{"compound": "BaCuCl", "space_group": "P4/nmm", "method": "DFT-HSE06", "calculated E_gap [eV]": 1.24}
{"compound": "Au3Cl4GaS", "space_group": "Cmcm", "system": "spin-unpolarized", "method": "DFT-PBE", "ΔEf [eV per atom]": -0.58}
{"compound": "LiSc2Tc", "space_group": "Fm-3m", "method": "linear response in PBEsol", "electron-phonon coupling constant": 0.31}
{"compound": "Ag3PS4", "space_group": "Pmn2_1", "method": "DFT-HSE06", "ΔEf [eV per atom]": -0.28}
{"compound": "Rh2S2Te", "space_group": "Pbcn", "method": "DFT-r2SCAN", "net magnetic moment μ [μB/atom]": 0.00}
{"compound": "CaCoNi2B2", "space_group": "P6/mmm", "method": "DFT-r2SCAN", "density ρ [g/cc]": 6.09, "atomization energy per atom [eV per atom]": 5.07, "DOS at the Fermi level [per eV per atom]": 0.25}
{"compound": "NiSi(010) surface", "space_group": "Pmmn", "system": "d_slab = 11.4 Å", "method": "DFT-PBEsol", "workfunction [eV]": 4.96, "expt.": "NiSi (Pnma): work function = 4.7 eV"}
{"compound": "L21 AlRu2Ti", "method": "isotropic Eliashberg theory in PBEsol", "isotropic Eliashberg Tc [K]": 1.6}
{"compound": "AlCNb2", "space_group": "P6_3/mmc", "system": "keeping the V2AlC lattice", "method": "DFT-PBEsol", "resistivity ρ at 300 K [micro-ohm cm]": 7.9, "expt.": "unstrained AlCNb2 (MAX phase): resistivity = 39 μΩ cm (300 K, residual resistivity ratio 2.8)"}
{"compound": "N2NaV", "space_group": "I-42d", "method": "DFT-PBEsol", "atomic volume [Å³/atom]": 13.4}
{"compound": "CsKO3Sn2", "space_group": "R32", "system": "start: HSE06", "method": "G0W0 from HSE06", "lowest direct HSE06+G0W0 bandgap [eV]": 2.83, "excess of the smallest direct quasiparticle bandgap over the fundamental one in one-shot GW from HSE06 [eV]": 0.04}
{"compound": "Tl2MnPdF6", "space_group": "I4/mmm", "method": "r²SCAN+U fit to orders", "spin-wave bandwidth (total-energy mapping method) [meV]": 6, "Curie-Weiss temperature from energy mapping [K]": -73, "mean-field Néel temperature T_N from energy mapping [K]": 38}
{"compound": "CrF6KPd", "space_group": "R3", "method": "DFT-r2SCAN", "net magnetic moment μ [μB/atom]": 0.56}
{"compound": "F6HgMo", "space_group": "R-3", "system": "element: Li", "method": "r²SCAN+U", "average binding energy of interstitial Li [eV per atom]": 3.80, "average Li insertion potential vs. Li metal [V]": 3.80, "volumetric swelling on lithium uptake [%]": 27.5, "moles of Li atoms taken up per mole of host formula units": 2, "decomposition energy after filling with lithium (negative if stable) [meV atom⁻¹]": 80}
{"compound": "HgI6Tl4", "space_group": "P4/mnc", "method": "an optimally tuned hybrid with spin-orbit coupling", "calculated E_gap [eV]": 2.21}
{"compound": "NbO8TiV2", "space_group": "C2/m", "method": "DFT-PBE", "mean density of states in a window of roughly ±0.4 eV centred on EF [states/eV per atom]": 0.480, "DOS spin polarization near EF [%]": 92.14, "largest single-site spin moment (m_max) [μB]": 1.347}
{"compound": "N3Na", "space_group": "R-3m", "system": "[11-20] axis strained by +3%, remaining dimensions unchanged", "method": "DFT-r2SCAN", "hole effective mass (harmonic mean over directions) [m_0]": 2.202, "elastic strain energy [meV atom⁻¹]": 1.337, "tension-positive uniaxial stress [GPa]": 1.179}
{"compound": "CaO3Ti", "space_group": "R3c", "system": "gap: HSE06", "method": "the Bethe-Salpeter equation (on r²SCAN's bands, from HSE06's gap)", "first bright exciton energy (based on the HSE06 gap) [eV]": 4.03}
{"compound": "C2GeSiV4", "space_group": "P-6m2", "method": "DFT-r2SCAN", "ΔEf [eV per atom]": -0.56}
{"compound": "CuNi", "space_group": "C2/m", "method": "EAM (force field)", "atomic volume [Å³/atom]": 11.5}
{"compound": "RaAu", "space_group": "Fm-3m", "method": "DFT-r2SCAN", "net magnetic moment μ [μB/atom]": 0.00}
{"compound": "alpha-GeTe", "system": "-0.8% equibiaxial strain in (0001)", "method": "DFT-PBEsol", "hole effective mass (harmonic mean over directions) [m_0]": 0.120, "modulus of rigidity (Hill average) [GPa]": 34.91, "E_VRH [GPa]": 83.37, "C11 [GPa]": 110.1, "C12 [GPa]": 20.57, "expt.": "GeTe (R3m): hole mass = 0.3 m_e (2e+20 carriers per cm³, density-of-states); unstrained GeTe (R3m): shear modulus = 23.4 GPa (ultrasonic pulse-echo time of flight); unstrained GeTe (rhombohedral, R3m): Young's modulus = 58.5 GPa (ceramic, 300 K, derived from ultrasonic sound velocities)"}
{"compound": "NiAs-type PtSb", "space_group": "P63/mmc", "method": "DFT-PBEsol", "ΔEf [eV per atom]": -0.41, "expt.": "formation enthalpy = -105 kJ/mol (298.15 K, direct synthesis calorimetry)"}
{"compound": "CGaTaTi", "space_group": "R3m", "method": "DFT-r2SCAN", "ΔEf [eV per atom]": -0.70}